With r2SCAN meta-GGA, we obtain for full-Heusler HfNi₂Sn a zero-point volume expansion of 0.37 % of volume, an equilibrium volume at room temperature of 15.29 Å^3/atom, a density at room temperature of 11.26 g/cm³, a static bulk modulus of 169 GPa, a B(0 K) of 166 GPa and a B(300 K) of 160 GPa. Experimentally, HfNi2Sn (Fm-3m) has a volume of 15.19 Å³/atom (diffraction) and a density of 11.35 g/cm³ (AlCu2Mn type, powder, X-ray density). With r2SCAN meta-GGA, we obtain for Zr3Zn3N (Fd-3m) a zero-point volume expansion of 0.48 % of volume, an equilibrium volume at room temperature of 15.92 Å^3/atom, a density at room temperature of 7.21 g/cm³, a static bulk modulus of 138 GPa, a B(0 K) of 135 GPa and a B(300 K) of 132 GPa.